rankinite (tricalcium disilicate), electrons by HSE06+SOC => highest power factor over relaxation time (300 K) 3.0 ×10¹⁰ W/(m K² s), highest power factor over relaxation time (600 K) 8.1 ×10¹⁰ W/(m K² s), highest power factor over relaxation time (900 K) 15 ×10¹⁰ W/(m K² s)
Cs2InF5 (P4/mmm) by DFT (PBEsol) => mean electron mass 0.62 electron masses
Ti4PtZn (#65) by HSE06 hybrid DFT (remark: without LO-TO splitting) => top optical phonon 322 cm⁻¹
CaFeP2O7 (#2) by r2SCAN+U => nearest neighbours (P–O) 1.50 Å, nearest neighbours (Fe–O) 2.10 Å, nearest neighbours (Ca–O) 2.31 Å
lanthanum yttriate (LaYO3) (#73) by HSE06 hybrid DFT => theoretical band gap 5.24 eV
HfTaMoO6 (#163) by r2SCAN+U => shear modulus 95.8 GPa, Young's modulus 246 GPa, Poisson ratio 0.28, density 8.43 g/cm³, hydrostatic bulk modulus 175 GPa, universal anisotropy index 0.58
Fm-3m Ir(100) on P-6m2 GaSe(0001) by r2SCAN+rVV10 (remark: this method failed a lab check: work of separation) => work of separation 1.18 J/m²
Tb5CuBi3 (#189) by r2SCAN+rVV10 => nearest neighbours (Cu–Cu) 2.70 Å, nearest neighbours (Tb–Cu) 2.79 Å, nearest neighbours (Tb–Bi) 3.14 Å, nearest neighbours (Tb–Tb) 3.18 Å
Y3Pd4Zn7 (#12) by r2SCAN meta-GGA => unscreened plasma energy of free electrons 4.07 eV, least unscreened plasma energy over polarisations 3.44 eV, lowest plasmon 12.67 eV, plasmonic quality −ε1/ε2 at 633 nm 0.74, sunlight absorbed by an opaque piece 32 %, daylight through a 10 nm film 31 %
PrNiGe3 (#65) by r2SCAN meta-GGA => phonon energy below which half of the resistivity at 77 K lies 11 meV
FrCoF4 (#2) by r2SCAN+U => energy above hull 23 meV/atom, density 5.33 g/cm³, formation energy with spin-orbit coupling -2.483 eV/atom
CaRu2GeP (I4mm) by r2SCAN meta-GGA => field gradient Vzz (P) 4.29 ×10²¹ V/m², field gradient's asymmetry (P) 0.00
ordered MgTe0.75Se0.25 (#115) by r2SCAN+rVV10 => electron mass (in the ab plane) 0.26 m_e, electron mass (along c) 0.26 m_e
TiCo2Ga (#225) by r2SCAN meta-GGA => elastic constant C12 141.5 GPa, elastic constant C44 127.4 GPa, largest spin moment on one atom 0.801 μB, Poisson's ratio (Hill average) 0.274, longitudinal speed of sound in a polycrystal 6.339 km/s, transverse speed of sound in a polycrystal 3.539 km/s
Fe3CuNi2Ge2 (#69) by DFT (PBEsol) (remark: without LO-TO splitting) => top optical phonon 302 cm⁻¹
CsAuUTe3 (Cmcm) by r2SCAN+rVV10 => largest spin moment within a sphere 2.19 μB
Sc2(HPO3)3 (#176), at 300 K by r2SCAN meta-GGA => isochoric heat capacity 1.75 MJ/(m³ K)
ScCu2Ga2 (#129) by r2SCAN meta-GGA => wavelength (dip in reflectance) 520 nm, reflectance (dip in reflectance) 44 %
Zr2RhGa8 (P4/mmm) by r2SCAN meta-GGA (remark: metallic, and in good metals electrons carry most of the heat) => bulk over shear modulus 2.32, longitudinal sound speed 4.85 km/s, transverse sound speed 2.54 km/s, mean sound speed 2.84 km/s, Debye temperature 329 K, minimum lattice thermal conductivity 0.84 W/(m K)
(010)-oriented beta-TiCu3 surface, 2 Cu termination above TiCu by r2SCAN meta-GGA => work function 4.70 eV
Cu3V4S8 (#8) by r2SCAN meta-GGA => reflectance (450 nm) 30 %, reflectance (550 nm) 36 %, reflectance (633 nm) 35 %, reflectance (650 nm) 34 %
PbMnCr2O8 (#12) by r2SCAN+U shifted to the HSE06 gap => refractive index at long wavelengths 2.31, electronic permittivity 5.33, refractive index at 589 nm 2.59, birefringence at long wavelengths 0.085, birefringence at 589 nm 0.213, onset of direct absorption at 1 per μm 2.32 eV
C6H4CsNO3 (#14) by r2SCAN+SOC => valence spin splitting 0.00 meV, valence spin splitting coefficient α 0.00 eV Å, conduction spin splitting 0.00 meV, conduction spin splitting coefficient α 0.00 eV Å
FeVTe2 (#53) by r2SCAN+rVV10 => theoretical layer band gap 0.00 eV
Ga3P2As (#119), -1% biaxial strain in the (001) plane by PET-OMat-S (machine-learned potential) => lowest optical phonon at the zone centre (negative if imaginary) 79.56 cm⁻¹
Cu2GeSiAs4 (I-4) by r2SCAN meta-GGA => permittivity at 633 nm (ε1) 3.1, permittivity at 633 nm (ε2) 5.0
RbAgSe (P63/mmc) by r2SCAN+rVV10 => field gradient Vzz (Se) -15.7 ×10²¹ V/m², field gradient's asymmetry (Se) 0.00
1T-HfSe2 (P-3m1), +1.6% uniaxial strain along [1-100], other dimensions held by r2SCAN+D3(BJ) => lowest optical phonon at the zone centre (negative if imaginary) 102.1 cm⁻¹
BaSr8Ca3 (P-31m) by r2SCAN meta-GGA => volume 54.1 Å³ per atom
Y2Pd3ZnSn4 (#115) by r2SCAN meta-GGA => electrons per atom (filled shells, Sn 5s) 1.4, band centre from the Fermi level (filled shells, Sn 5s) -7.94 eV, electrons per atom (filled shells, Sn 5p) 3.0, band centre from the Fermi level (filled shells, Sn 5p) -3.15 eV
wurtzite cadmium(II) selenide by r2SCAN+D4 => volume 28.5 Å³ per atom [experiment: volume 28.05 Å³/atom (diffraction)]
aluminum orthotantalate (AlTaO4) (#12) by GW (G0W0 from r2SCAN) => theoretical least direct gap 7.05 eV, quasiparticle weight at valence top 0.78, quasiparticle weight at conduction bottom 0.82, theoretical band gap with spin-orbit coupling 6.73 eV, theoretical least direct gap with spin-orbit coupling 7.03 eV